Benchmark for orthorhombic CaCl2 (Pnnm)

Heat capacity at 300 K. Calculations give 71.91 J/(K mol CaCl2) with r2SCAN meta-GGA and 72.57 J/(K mol CaCl2) with GGA-PBEsol. Measurements give 72.63 J/(mol K) (heat capacity, 298 K) and 72.9 J/(mol K) (heat capacity, 298.15 K, evaluated compilation).